compound, space group, system, theory, remark, result, lab value
CsTlSO4, Cmcm, -, r²SCAN, -, m_e* (DOS) 0.65 mₑ; N_c at 300 K 1.3e+19 cm⁻³; energy distance from the lowest conduction band to the next 0.86 eV; hole effective mass m_h* 1.4 mₑ; effective hole mass for density of states calculations 2.6 mₑ; valence band effective density of states N_v at 300 K 1e+20 cm⁻³, -
manganese distannide (MnSn2), I4/mcm, -, r²SCAN, -, logarithmic derivative of the magnetic moment with respect to volume 0.83; inverse volume compressibility 56.4 GPa, -
(N2H5)(N5), P21/c, -, r²SCAN+rVV10, -, hull distance 283 meV/atom; crystal binding energy relative to isolated atoms 3.71 eV atom⁻¹; theoretical density 1.70 g/cm^3, (N2H5)(N5) (solid): density 1.583 g/cm³
CoGe3S8F48, C2/m, -, r²SCAN+rVV10, the magnetic order is undecided, maximum local moment m_max 3.36 μ_B; μ_0M 0.07 T; energy of the lowest non-ferromagnetic order relative to the ferromagnetic state 0.0 meV per magnetic atom, -
Fe2NiPdN, P4/mmm, -, r²SCAN, -, zz component of the Fe electric-field-gradient tensor in its principal axis system -7.04 ×10²¹ V/m²; asymmetry parameter η of the Fe EFG tensor 0.80; zz component of the Ni electric-field-gradient tensor in its principal axis system 1.82 ×10²¹ V/m²; asymmetry parameter η of the Ni EFG tensor 0.00; magnitude of C_Q(Ni) 7.14 MHz; highest nuclear quadrupole resonance frequency of nickel 3.57 MHz, -
Cs2H2F, C2/m, -, HSE06, -, theoretical direct band gap 3.55 eV; theoretical E_g^SOC 3.29 eV, -
wurtzite MgS, P63mc, started as wurtzite, HSE06, doubtful: it includes the strain energy of another functional's geometry, E_f -1.6 eV atom⁻¹, "MgS (Fm-3m): formation enthalpy -345 kJ/mol, or -1.79 eV/atom (298 K, thermochemical tables)"
orthorhombic Ag2BaSnS4(001)/half-Heusler YPtSb(110) heterostructure, -, -, r²SCAN+rVV10 with HSE06 band edges, -, valence band lineup (Ag2BaSnS4 measured from YPtSb) -0.56 eV; conduction band lineup (Ag2BaSnS4 measured from YPtSb) 0.12 eV, -
Fe7Pt2Co5, P4/mmm, -, PBEsol+DMFT, -, maximum long-time d-shell magnetic moment in the paramagnetic phase 2.446 μ_B; largest instantaneous d-shell magnetic moment 2.721 μ_B, -
YScS2, R3m, -, r²SCAN, -, stiffness matrix element C11 171 GPa; stiffness matrix element C12 50.3 GPa; stiffness matrix element C13 68.4 GPa; stiffness matrix element C33 182 GPa; stiffness matrix element C44 73.5 GPa; stiffness matrix element C14 -8.1 GPa, -
La2Cu4AuSi3, P-4m2, -, r²SCAN, -, zz component of the La electric-field-gradient tensor in its principal axis system -3.64 ×10²¹ V/m²; asymmetry parameter η of the La EFG tensor 0.76; magnitude of C_Q(La) 18.1 MHz; highest nuclear quadrupole resonance frequency of lanthanum 3.64 MHz, -
SbBO3, P2_1/c, -, r²SCAN+rVV10, -, E_f -2.0 eV atom⁻¹, -
CoCr2Se3S, Cm, -, r²SCAN, -, splitting between the top valence band and the next same-spin band 0.00 eV, -
Ba12Ir2Au5, C2/m, -, r²SCAN, -, E_f -0.5 eV atom⁻¹, -
K2NaMnO4, Fddd, -, "r²SCAN+U, with HSE06's ε∞", -, static dielectric constant 9, -
Li2GdTmF8, I-4, -, r²SCAN shifted to the HSE06 gap, 4f levels left out, threshold energy for direct absorption of 1 per micrometer 10.16 eV; theoretical absorption onset relative to the band gap 0.07 eV; threshold energy for direct absorption of 10 per micrometer 11.70 eV; direct absorption coefficient at 589 nm 0.00 per μm; ideal solar cell efficiency for a 0.5 μm thick absorber with direct absorption only 0.0 %, -
CeNi(PO4)2, P-3m1, -, HSE06, -, theoretical direct band gap 2.28 eV, -
film of monoclinic ScAl3N4(010) [wurtzite (11-20)] on monoclinic NiPS3(001), -, -, r²SCAN+rVV10, -, W_sep 0.40 J/m^2; shortest interfacial contact distance 2.94 angstrom; interface dipole potential -0.12 eV, -
W2CoIr3, R-3m, -, LDA (VWN), not the ground state, net magnetic moment μ 0.1 μB per atom, -
Fe4Ni2Pt, I4_1/amd, -, r²SCAN, -, volume per atom 12 Å3/atom, -
MnNi6Cu, P4/mmm, -, r²SCAN, -, volume per atom 11 Å3/atom, -
ordered Ge0.125Si0.875, P-43m, -, r²SCAN, -, E_f 0.0 eV atom⁻¹, -
NaBeN, Cmce, -, r²SCAN shifted to the HSE06 gap, -, refractive index at 589 nm for light polarized along a 2.03; refractive index along the b axis at 589 nm 2.05; refractive index at 589 nm for light polarized along c 2.04, -
Rb2CoCrSe4, Fddd, -, r²SCAN+rVV10, -, E_f -0.9 eV atom⁻¹, -